First-principles data

[r²SCAN] Hf₂NbGe₆ (C222, no. 21): ħω_p = 4.52 eV, vF,rms = 7.02 ×10⁵ m/s, λ × ρ0 = 17.8 ×10⁻¹⁶ Ω m², min. plasma freq. = 4.28 eV, max. plasma freq. = 4.66 eV, best-axis ρλ = 16.4 ×10⁻¹⁶ Ω m²
[r2SCAN and HSE06] BaGd2PtO5 (P4/mbm): ε(0) = 25.0
[RPA+ on HSE06's orbitals] β-Si₃N₄, Hfᵢ diffusion, 2+ charge state, unpaired electrons: 2 (remark: this method missed its lab check): diffusion barrier along [0 0 1] = 0.58 eV
[r²SCAN] MgInGa₃ (P2₁/c, no. 14): per-atom electron population of the occupied In(5s) states = 1.2, normalized first moment of the occupied In 5s projected density of states about EF = -4.69 eV, per-atom electron population of the occupied In(5p) states = 1.7, normalized first moment of the occupied In 5p projected density of states about EF = -3.58 eV, per-atom electron population of the occupied Ga(4s) states = 1.2, normalized first moment of the occupied Ga 4s projected density of states about EF = -6.17 eV
[r2SCAN+rVV10] C₉H₁₁MnN₉O₂ (C2/c, no. 15): convex hull distance ΔE_hull = 364 meV per atom, cohesive energy = 4.64 eV per atom, theoretical density = 1.80 g/cm3
[PBEsol ΔSCF, scaled to measurement] orthorhombic perovskite LaYO₃: estimated energy of the first Ce³⁺ 4f–5d absorption band = 3.81 eV
[PBEsol] Pb₄SSeTe₂ (P4mm, no. 99): theoretical energy gap = 0.19 eV
[r2SCAN+U+rVV10] K₃Mn₂I₂Cl₅ (I4/mmm, no. 139): theoretical energy gap = 4.17 eV
[r²SCAN] LaAu2Zn3 (P6/mmm): incompressibility = 100 GPa
[r2SCAN+rVV10] strontium (0001) with a sodium (110) overlayer, lattice match 4: interfacial work of separation = 0.615 J/m^2, minimum distance across the interface d_min = 3.67 angstrom, interfacial contact potential = 0.0441 eV
[r²SCAN] InIrSe₃ (R-3, no. 148): zz component of the In electric-field-gradient tensor in its principal axis system = 8.72 ×10²¹ V/m², (Vxx − Vyy)/Vzz at the In site = 0.00, abs(CQ) for In = 163 MHz, highest In NQR frequency = 27.1 MHz, zz component of the Se electric-field-gradient tensor in its principal axis system = -12.1 ×10²¹ V/m², (Vxx − Vyy)/Vzz at the Se site = 0.43
[r²SCAN] YHf₄Zn₅ (P4/mmm, no. 123): σ_abs/V for a small spherical nanoparticle in water at λ = 400–700 nm = 14 μm²/μm³, σ_abs/V for a small spherical nanoparticle in water at λ = 700–1350 nm = 4.0 μm²/μm³
[r²SCAN] Cu3Au-type VPt₃: average second-order on-site IFC of V atoms = 125 N/m, average second-order on-site IFC of Pt atoms = 190 N/m
[r2SCAN with HSE06 band edges] BaSbO2Cl (Cmcm), Sb on Ba's site (remark: further charges may be stable): charge-state transition level (-1/-3) referenced to the VBM = 3.19 eV, charge-state transition level (-1/-3) under the CBM = 0.79 eV
[r²SCAN] Nb₂Fe₃Ni (P6₃/mmc, no. 194): per-atom electron population of the occupied Nb(4d) states = 4.4, normalized first moment of the occupied Nb 4d projected density of states about EF = -2.41 eV, per-atom electron population of the occupied Fe(3d) states = 6.7, normalized first moment of the occupied Fe 3d projected density of states about EF = -2.72 eV, per-atom electron population of the occupied Ni(3d) states = 8.8, normalized first moment of the occupied Ni 3d projected density of states about EF = -2.29 eV
[PBEsol] Ti₈VMo (P4/n, no. 85), (2+2) SL: ΔHf = 0.01 eV per atom
[r²SCAN] Ba₃Mg₂In (Cmmm, no. 65): unscreened Drude plasma energy = 3.24 eV, minimum unscreened ħω_p over polarizations = 2.94 eV, lowest plasmon energy = 8.62 eV, −ε1/ε2 at 633 nm = 0.48, solar absorptance at zero transmittance = 41 %, daylight transmittance of a 10 nm film = 39 %
[r2SCAN+rVV10] germanium (110) with a BaB₂Se₆ (001) overlayer: interfacial work of separation = 0.884 J/m^2, minimum distance across the interface d_min = 2.40 angstrom, interfacial dipole energy = -0.301 eV
[r²SCAN] VMoO5 (P4/n): magnetization M = 0.14 μB/atom
[HSE06 with spin–orbit coupling] PtS2 (R-3m), electrons: maximum power factor per unit relaxation time (PF/τ) for Seebeck magnitudes ≥ 100 μV/K at 300 K = 20 ×10¹⁰ W/(m K² s)
[HSE06] ZrH₂Te (R3m, no. 160): theoretical energy gap = 0.66 eV
[r²SCAN] LaY₁₂Zr₂MoO₂₄ (R-3, no. 148): ΔHf = -3.61 eV per atom
[rSCAN] Ba₂SnGeO₆ (P4/mmm, no. 123), -1.2% biaxial strain parallel to (001): elastic strain energy = 4.252 meV per atom, avg. in-plane stress (+ = tension) = -4.165 GPa
[r2SCAN+rVV10] aluminum antimonide (110) with a palladium monosilicide (111) overlayer: minimum distance across the interface d_min = 2.53 angstrom, interfacial dipole energy = 0.103 eV